With r2SCAN+rVV10, we obtain for SrY6OsBr12 in No. 148 a Bader partial charge averaged over Sr sites of 1.58 e, a Bader partial charge averaged over Y sites of 1.79 e, a Bader partial charge averaged over Os sites of -3.06 e and a Bader partial charge averaged over Br sites of -0.77 e.
With r2SCAN with HSE06 band edges, we obtain for a native vanadium interstitial in tetragonal scheelite bismuth vanadium tetraoxide (remark: further charges may be stable) a charge-state transition level (+1/0) referenced to the VBM of 2.63 eV, a charge-state transition level (0/−1) referenced to the VBM of 2.67 eV and a charge-state transition level (0/−1) under the CBM of 0.62 eV.
Calculations on Tl3Mn2PaTe6 in No. 12 with hybrid DFT (HSE06) yield a calculated band gap of 1.21 eV.
Calculations on RbMgScF6 in No. 74 with DFT (r2SCAN) yield an electron DOS mass m_de of 2.1 m_0, a conduction band effective density of states N_c at 300 K of 7.5e+19 cm^-3, an energy offset of the second conduction band from the first of 0.02 eV, a hole effective mass m_p* of 17 m_0, a hole density-of-states effective mass of 11 m_0 and a hole effective density of states (Nv) at 300 K of 9.1e+20 cm^-3.
With r2SCAN+rVV10, we obtain for Rb2SiAs2 in No. 72 a theoretical density of 3.66 g/cm^3, a signed distance to the hull of all other phases (positive above) of -93 meV/atom and a cohesive energy of 3.10 eV/atom.
Calculations on O vacancy in CaV2O6 in C2/m (site 4i at 0.09 0 0.73) with r2SCAN with HSE06 band edges (remark: further charges may be stable) yield a charge-state transition level (+2/+1) referenced to the VBM of 2.25 eV, a charge-state transition level (+2/+1) under the CBM of 2.25 eV, a charge-state transition level (+1/0) referenced to the VBM of 3.93 eV and a charge-state transition level (+1/0) under the CBM of 0.58 eV.
Calculations on Hf3Si in No. 223 with DFT (r2SCAN) yield a Hf 5d partial density of states at the Fermi level per eV per Hf atom of 1.21 and a Si 3p partial density of states at the Fermi level per eV per Si atom of 0.26.
With r2SCAN+rVV10, we obtain for amorphous gallium aluminum indium oxide (Al/(Ga+Al+In) = 0.15, In/(Ga+Al+In) = 0.07) (remark: a learned potential made the glass) a density (d) of 5.063 g/cm^3, an elastic modulus of 119.370 GPa, an average cation coordination number of 4.625, an average distance between bonded atoms of 1.899 Å and a formation energy E_f of -2.164 eV/atom.
Calculations on InAl2P3 in No. 44 (at a pressure of 2 GPa) with GFN1-xTB (tight binding) yield an average volume per atom of 22.4 Å3/atom.
Calculations on Ru2Ni4Al3Ge3 in No. 139 with SOGGA yield an average volume per atom of 12.3 Å3/atom.
Calculations on Cu8Sn3VSe4S8 in No. 8 with DFT (r2SCAN) (remark: the magnetic order is undecided) yield a maximum magnetic moment on an individual atom of 1.38 μB, a magnetic polarization J of 0.02 T, a magnitude of the spin polarization at the Fermi level of 48 % and a FM stabilisation energy against the most favourable competing order of -7 meV per magnetic atom.
With DFT (r2SCAN), we obtain for Pd2Ga in No. 194 a G of 28.2 GPa, a Young's modulus E of 80.2 GPa, a Poisson's ratio of 0.42, a theoretical density of 10.7 g/cm^3, a bulk modulus −V(∂P/∂V) of 168 GPa and a Ranganathan–Ostoja-Starzewski anisotropy index of 3.9.
Calculations on Na2BaS2 in No. 164 with r2SCAN+rVV10 yield an energy above the convex hull of 6 meV/atom, a cohesive energy of 3.86 eV/atom and a theoretical density of 3.08 g/cm^3.
With HISS, we obtain for the Mo_Mg defect in chalcopyrite magnesium silicon diphosphide (Mo doping level: 25%) (remark: doubtful) a calculated largest gap near E_F of 0.949 eV. In the lab, undoped MgSiP2 (chalcopyrite, I-42d) shows a band gap of 2.34 eV (UV-vis-NIR transmittance).
With r2SCAN shifted to the HSE06 gap, we obtain for Na3TcN3 in P21/c a calculated offset of the absorption onset above the band gap of 0.26 eV, an optical absorption edge at 10 μm⁻¹ (direct transitions only) of 3.26 eV, a direct optical absorption coefficient α at λ = 589 nm of 0.00 per μm and an ideal PCE at 0.5 μm absorber thickness (direct transitions only) of 5.9 %.
With DFT (r2SCAN), we obtain for Hf3TaAl8 in No. 160 a V_zz at the Ta nucleus of -0.25 ×10²¹ V/m², a tantalum electric field gradient (EFG) asymmetry parameter of 0.00, a magnitude of e²qQ/h at the Ta site of 19.3 MHz and a highest Ta NQR frequency of 4.13 MHz.
With HISS+SOC, we obtain for Cd4Zn2Se5Te in P3m1 (at 1.5 GPa) an average volume per atom of 26.8 Å3/atom.
Calculations on dysprosium orthochromite (DyCrO3) in No. 62 with DFT (r2SCAN) (remark: 4f moments left out) yield a maximum magnetic moment on an individual atom of 2.33 μB, a magnetic polarization J of 0.00 T and a FM stabilisation energy against the most favourable competing order of -34 meV per magnetic atom. In experiments on it, the ordered moment is 9.6 μB (orthorhombic perovskite, for Dy, neutron diffraction).
With DFT (r2SCAN), we obtain for NbAu3 in No. 123 a DOS(E_F) of 0.53 per eV per atom.
Calculations on the Co_Al defect in La4Al2O9 in No. 14 (at (0.15, 0.19, 0.62) on a 4e lattice site) with hybrid DFT (HSE06) yield a charge-state transition level (+1/0) referenced to the VBM of 1.23 eV, a charge-state transition level (+1/0) under the CBM of 4.48 eV, a charge-state transition level (0/−1) referenced to the VBM of 2.80 eV, a charge-state transition level (0/−1) under the CBM of 2.92 eV, a charge-state transition level (−1/−2) referenced to the VBM of 5.20 eV and a charge-state transition level (−1/−2) under the CBM of 0.51 eV.
With DFT (r2SCAN), we obtain for K2RuW3O12 in No. 166 a ΔE_f of -2.11 eV/atom.
Calculations on Co(PO4)(OH) in No. 2 with r2SCAN+U yield an electron effective mass at 25° from [110] of 4.8 m_0, an electron effective mass at 12° from [1−11] of 12 m_0 and an electron effective mass at 11° from [1−1−1] of 18 m_0.
With DFT (r2SCAN), we obtain for LaMgAgIn in No. 216 a mean imaginary dielectric constant ε₂ due to interband transitions at wavelengths of 800 to 2500 nm of 21.
With DFT-PBEsol, we obtain for RbCdCl2Br in P4/mmm (+2% uniaxial strain along [001], other dimensions held) a strain energy per atom of 1.615 meV/atom and a tension-positive uniaxial stress of 1.067 GPa.